P2OSI6 (space group #1) was studied in HSE06, where its calculated least direct gap equals 2.14 eV.
Au2CsAs (space group #141) was studied in r²SCAN, where its net magnetic moment equals 0.0 μB per atom.
Co2LiO4 (space group #10) was studied in r2SCAN+U+rVV10, where its net magnetic moment equals 0.0 μB per atom.
Within PBEsol+DMFT at 600 K with no U on the anions, CoICl (space group I212121) (double counting: following, kelvin: 600) is found to have a magnetic ions' share of the states at the poorer edge of the gap by DMFT, taken as 0 if there is no gap or a wide band sets it of 67 %.
Within r²SCAN, cesium periodate (CsIO4) (space group #141) is found to have a density of 4.06 g/cm³ and a cohesive energy of 2.95 eV/atom. In experiments on CsIO4 (Pnma), the density is 4.26 g/cm³.
Within r2SCAN+U, V2F5 (space group #5) is found to have a density of 3.86 g/cm³ and a states at Fermi level of 0.223 per eV per atom.
NaVF3 (space group R3c) (start: HSE06) was studied in spin-polarised G0W0@HSE06, where its margin from the conduction edge up to the lowest empty d level by G0W0 from HSE06 equals 2.43 eV.
αII-vanadyl phosphate was studied in r2SCAN+rVV10, where its bulk modulus equals 50 GPa.
germanium dioxide (GeO2) (space group #141) was studied in revPBE+D3(BJ), where its volume equals 11 Å³ per atom. In the lab, GeO2 (P42/mnm) shows a volume of 9.26 Å³/atom (diffraction).
Mg3Sb2 (space group P-3m1) was studied in PBEsol, where its elastic constant C44 equals 16.70 GPa, its Poisson's ratio (Hill average) equals 0.317, its longitudinal speed of sound in a polycrystal equals 4.168 km/s, its transverse speed of sound in a polycrystal equals 2.158 km/s and its elastic Debye temperature equals 243.3 K. Measurements on it find a longitudinal speed of sound of 3.794 km/s (polycrystal, resonant ultrasound spectroscopy), a transverse speed of sound of 1.984 km/s (polycrystal, resonant ultrasound spectroscopy) and a Debye temperature of 241 K (single crystal, calorimetric, T^3 term of low-temperature heat capacity).
Within PBEsol, Al substituting for Ge in Ge3Si3N8 (space group P-6) (1 in 6) (remark: doubtful: the moment doesn't fit the electron count, so bands are partly filled on this k-mesh) is found to have a net spin moment of the cell of 0.851 μB and a largest spin moment on one atom of 0.176 μB.
Within r²SCAN, LuNi4GeB (space group F-43m) is found to have a density of 8.33 g/cm³, a cohesive energy of 4.68 eV/atom and a states at Fermi level of 0.701 per eV per atom.